First-principles data

Calculations on KBa$_2$Br$_5$ [I4/mcm] with r2SCAN+rVV10 yield a magnetic moment of 0.00 μB/atom.
With PBE+SOC, we obtain for CsCl-type VRu a V/N of 13.5 Å3/atom. Experiment gives it a volume of 13.37 Å³/atom (diffraction).